Calculated properties

an estimate of Ce³⁺'s light (r²SCAN+U ΔSCF and a learned potential's force constants, scaled to measurement) predicts that Na2Gd2HfSi3O12 (Ibca) (site: Gd1) has an estimated energy of Ce³⁺'s 5d-4f emission of 2.72 eV.